Measured properties

compound, source, unit cell volume [Å³]
"SrO2 (tetragonal, I4/mmm, 6 atoms per cell)", experimental, 84.23
"TiPt3 (Pm-3m, 4 atoms per cell, diffraction)", experimental, 59.18
"Na3Mg(CO3)2Cl (northupite, Fd-3, Z = 16)", experimental, 2732
"BaTb2CoO5 (Immm, 18 atoms per cell, polycrystal, X-ray diffraction)", experimental, 252.9
"NaCuO (I4/mmm, Z = 8, diffraction)", experimental, 366.4
"S (R-3, hexagonal axes, 18 atoms per cell, 183 K, diffraction)", experimental, 424.1
"NbB (Cmcm, Z = 4, polycrystal, 295 K, powder X-ray diffraction)", experimental, 90.99
"H11C5NO (Fdd2, 288 atoms per cell, 100 K, diffraction)", experimental, 2362